Formula & Space group & Method & Result & experiment \\
\hline
trimanganese tetroxide & I4$_1$/a, No. 88 & HSE & size of the largest magnetic moment inside any manganese atomic sphere 4.07 μB & Mn3O4 (hausmannite, I41/amd): ordered moment 4.34 μB (for Mn, 4.7 K, tetrahedral A site) \\
manganese tantalum oxide (Mn$_4$Ta$_2$O$_9$) & P-3c1, No. 165 & HSE & size of the largest magnetic moment inside any manganese atomic sphere 4.23 μB & ordered moment 4.8 μB (trigonal corundum-derived, for Mn, 1 K, powder neutron diffraction) \\
silver indium fluoride (Ag$_5$In$_2$F$_{12}$) & C2/m, No. 12 & HSE & size of the largest magnetic moment inside any silver atomic sphere 0.61 μB & - \\
Ba4AuAsI2 & P2/m & HSE & size of the largest magnetic moment inside any gold atomic sphere 0.14 μB; size of the largest magnetic moment inside any barium atomic sphere 0.11 μB & - \\
K₃PbCe₂S₆ & C2/m, monoclinic & HSE & size of the largest magnetic moment inside any cerium atomic sphere 0.65 μB & - \\
manganese chromium oxide (Mn$_3$Cr$_2$O$_8$) & C2/m, No. 12 & HSE & size of the largest magnetic moment inside any manganese atomic sphere 3.27 μB; size of the largest magnetic moment inside any chromium atomic sphere 2.34 μB & - \\
rubidium barium copper fluoride (RbBaCu$_2$F$_8$) & I-4, No. 82 & HSE & size of the largest magnetic moment inside any copper atomic sphere 0.80 μB & - \\
rubidium lead manganese chloride (RbPbMn$_2$Cl$_8$) & P-3, No. 147 & HSE & size of the largest magnetic moment inside any manganese atomic sphere 4.21 μB; size of the largest magnetic moment inside any lead atomic sphere 0.14 μB & - \\